formula & space group & functional & result & measured \\
\hline
CeMn2Si2 & I4/mmm, #139 & r2SCAN & site-projected magnetic moment of Ce 0.90 μB & - \\
ScMg2Ni9 & R-3m, #166 & r2SCAN & site-projected magnetic moment of Sc -0.09 μB & - \\
Ag3MnF8 & R-3, #148 & r2SCAN+U & site-projected magnetic moment of Ag -0.23 μB; site-projected magnetic moment of Mn 2.58 μB & - \\
CrSnTe3 & R-3, #148 & r2SCAN+rVV10 & site-projected magnetic moment of Cr 3.06 μB; site-projected magnetic moment of Te -0.15 μB & - \\
Cs3V2Br9 & P63/mmc & r2SCAN+U+rVV10 & site-projected magnetic moment of V 1.82 μB & - \\
Bi6AtO12 & R-3, #148 & r2SCAN+rVV10 & site-projected magnetic moment of At 0.07 μB & - \\
KPuBr4 & C2/m, #12 & r2SCAN+rVV10 & site-projected magnetic moment of Pu 4.80 μB & - \\
U2Mo3Ge4 & P2_1/c, #14 & r2SCAN & site-projected magnetic moment of U 2.15 μB & - \\
La7VO7Se5 & Cmcm & r2SCAN & site-projected magnetic moment of V 1.51 μB & - \\
CaEu2Po3 & P-3m1, #164 & r2SCAN+rVV10 & site-projected magnetic moment of Eu 6.93 μB & - \\
Ti6Ga2C & Fm-3m, #225 & r2SCAN & site-projected magnetic moment of Ti 0.27 μB; site-projected magnetic moment of Ga -0.03 μB & - \\
MnCoGe & P-62m, #189 & r2SCAN & site-projected magnetic moment of Mn 3.55 μB; site-projected magnetic moment of Co 1.35 μB & MnCoGe (hexagonal Ni2In-type, P63/mmc): ordered moment = 2.4 μB (for Mn, NMR), ordered moment = 0.4 μB (for Co, NMR) \\
Ti4MnCo & P4/mmm, #123 & r2SCAN & site-projected magnetic moment of Mn 3.56 μB; site-projected magnetic moment of Co 1.21 μB & - \\
C16H20CoO10 & P-1, #2 & r2SCAN+rVV10 & site-projected magnetic moment of Co 2.60 μB & - \\
Cs3CrS3 & Cmce & r2SCAN+rVV10 & site-projected magnetic moment of Cr 2.60 μB & - \\
BaNiPuO6 & P21/c & r2SCAN+U & site-projected magnetic moment of Ni 0.98 μB & - \\
NbRuB & P-62m & r2SCAN & site-projected magnetic moment of Ru 0.09 μB & - \\
RbKUF6 & P-31c, #163 & r2SCAN+U & site-projected magnetic moment of U 1.66 μB & - \\
Mg3HfCo8 & R3m & r2SCAN & site-projected magnetic moment of Hf -0.35 μB & - \\
K2MgU2Se6 & C2/m, #12 & r2SCAN+rVV10 & site-projected magnetic moment of U 2.03 μB & - \\
MnFeRh6 & P4/mmm, #123 & r2SCAN & site-projected magnetic moment of Mn -3.75 μB; site-projected magnetic moment of Fe 3.34 μB & - \\
K2TlPuBr6 & P2_1/c, #14 & r2SCAN+U & site-projected magnetic moment of Pu 4.81 μB & - \\
NaAgPuBr6 & P-31c, #163 & r2SCAN+U & site-projected magnetic moment of Pu 4.09 μB; site-projected magnetic moment of Br -0.04 μB & - \\
NiVSe2 & P2_1/m, #11 & r2SCAN & site-projected magnetic moment of Ni -0.80 μB; site-projected magnetic moment of V 1.86 μB & - \\